Computed values

Formula, Space group, Case, Functional, Volume [Å³ per atom], expt.
MnSnS4, P2/m, -, r²SCAN+rVV10, 21, -
Ca2AuO2Br, R-3m, -3% biaxial strain in the (0001) plane, DFT-PBEsol, 19, -
Al5GaAs5Se, P1, -, PET-OMat-S (machine-learned potential), 19, -
SrCaYBiO6, P-4n2, -, DFT-r2SCAN, 15, -
ZnAlAsSe, Pmn21, -, DFT-HSE06, 23, -
Sb3AsTe6, R3m, -, r²SCAN+D4, 32, -
La3BiO3, C2/m, -, MACE-MPA-0 (machine-learned potential), 23, -
V4Cr2C3S3, C2/c, -, DFT-r2SCAN, 11, -
Sc2PtGa8, P4/mmm, -, DFT-r2SCAN, 17, -
Mn2TiAl, Fm-3m, -, DFT-r2SCAN, 13, -
Mn4GaGe3, R3, -, DFT-r2SCAN, 14, -
C20H10N2, P-1, -, PBEsol+D3, 9, "volume 10.24 Å³/atom (100 K, diffraction)"
Bi4SnS4, C2/m, -, DFT-r2SCAN, 30, -
InBNP, P3m1, P = 10 GPa, PBEsol0, 13, -
Ca2NiAs2, Cmc21, -, DFT-r2SCAN, 23, -
NaAg3HfTe4, P-43m, +2.4% [001] uniaxial strain, DFT-HSE06, 33, -
YIrH6, R-3m, -, PET-OMat-S (machine-learned potential), 8, -
Hg2SnGeAs4, I-4, -, DFT-HSE06, 27, -
BaPd5Ge2, Immm, -, DFT-r2SCAN, 19, -
ZrB (zirconium monoboride), Cmcm, -, DFT-r2SCAN, 14, -
Li3CeSc2Se6, C2/m, -, DFT-r2SCAN, 22, -
TiIrGe, P-6m2, -, MS-B86bl, 15, -
MoFePt2, P4/mmm, -, DFT-r2SCAN, 15, -
Nb3CrAl2C2, P3m1, -, DFT-HSE06, 13, -
ζ′-Au5Sn, -, -, HISS, 18, volume 17.88 Å³/atom (diffraction)
CoF3 (cobalt trifluoride), C222, -, r²SCAN+U, 14, CoF3 (R-3c): volume 12.09 Å³/atom (diffraction)
LiCeAgSe3, P21/m, -, DFT-r2SCAN, 22, -
La2HfO4, P3m1, -, DFT-r2SCAN, 17, -
CaCoNiSi2, I-4, -, SevenNet-0 (machine-learned potential), 15, -
SnMo2O7, Cmmm, -, r²SCAN+rVV10, 13, -
CuZn11Ga17, Cm, -, DFT-r2SCAN, 17, -
LiMgPO4 (lithium magnesium phosphate), Cmcm, -, DFT-r2SCAN, 10, LiMgPO4 (Pnma): volume 10.05 Å³/atom (diffraction)